{"compound": "Co10Mn4CrGe5", "space_group": "#166", "method": "r²SCAN", "shortest Co–Ge bond length [Å]": 2.45, "shortest Cr–Co bond length [Å]": 2.46, "shortest Mn–Co bond length [Å]": 2.46}
{"compound": "wurtzite-stannite copper zinc germanium sulfide", "space_group": "#31", "system": "+1.6% strain applied along the [010] axis", "method": "HSE", "calculated minimum vertical band gap [eV]": 1.831, "observed": "unstrained Cu2ZnGeS4 (Pmn21): smallest direct gap = 2.38 eV (300 K, electrolyte electroreflectance)"}
{"compound": "B3N2P", "space_group": "#119", "system": "under uniaxial strain of -2.4% in the [110] direction, other dimensions fixed", "method": "r²SCANh", "calculated band gap [eV]": 1.77}
{"compound": "HgGaCl4", "space_group": "P-1", "method": "r²SCAN+rVV10", "Bader partial charge averaged over Hg sites [e]": 0.57, "Bader partial charge averaged over Ga sites [e]": 1.64, "Bader partial charge averaged over Cl sites [e]": -0.55}